## CaV₂O₆ (calcium metavanadate) (C2/m), at a temperature of 300 K
DFT-r2SCAN results
wavenumber below which modes carry 50% of the heat in a polycrystal with 100 nm grains: 138 cm^-1
wavenumber below which modes carry 90% of the heat in a polycrystal with 100 nm grains: 561 cm^-1

## KDyGe₂O₆ (C2/c)
DFT-r2SCAN results
effective mass of electrons at an angle of 5° to the normal of the ab plane: 0.39 m0
electron effective mass at 5° from the a axis: 0.49 m0
electron effective mass along b: 0.55 m0

## Sr₃TaAs₃O (Pnma)
r2SCAN+rVV10 results
one-dimensional r.m.s. amplitude of vibration of strontium atoms at 0 K: 0.044 angstrom
one-dimensional r.m.s. amplitude of vibration of tantalum atoms at 0 K: 0.031 angstrom
one-dimensional r.m.s. amplitude of vibration of arsenic atoms at 0 K: 0.044 angstrom
one-dimensional r.m.s. amplitude of vibration of oxygen atoms at 0 K: 0.057 angstrom

## CdHg₃Te₄ (Amm2), shear strain of +5.4% between the [001] and [100] directions
DFT-r2SCAN results
softest optical mode frequency at q = 0 (negative if unstable): 16.30 cm^-1

## RbGeCl3 (R-3)
GW (G0W0 from r2SCAN) results
theoretical min. direct gap: 6.902 eV
experiment: RbGeCl3 (P21/m): optical gap = 3.9 eV (powder, UV-visible absorption edge)

## La2Pd4CuSn3 (P-4m2)
DFT-r2SCAN results
EFG tensor eigenvalue Vzz for La: -2.89 ×10²¹ V/m²
electric field gradient asymmetry η at the lanthanum nucleus: 0.37
size of the La NMR quadrupolar coupling CQ: 14.4 MHz
highest La NQR frequency: 3.04 MHz
EFG tensor eigenvalue Vzz for Cu: 3.80 ×10²¹ V/m²
electric field gradient asymmetry η at the copper nucleus: 0.00

## Ba₂Ca₂Sb₂Se (I4/mmm)
r2SCAN+rVV10 results
electron mass m* in the basal (ab) plane: 0.21 m0
me* along c: 1.3 m0

## MgZr2C (P63/mmc)
DFT-r2SCAN results
G: 24.2 GPa
Young modulus: 66.8 GPa
Poisson's ratio ν: 0.38
theoretical density: 4.75 g/cm3
bulk modulus: 90.4 GPa
universal anisotropy index A^U: 33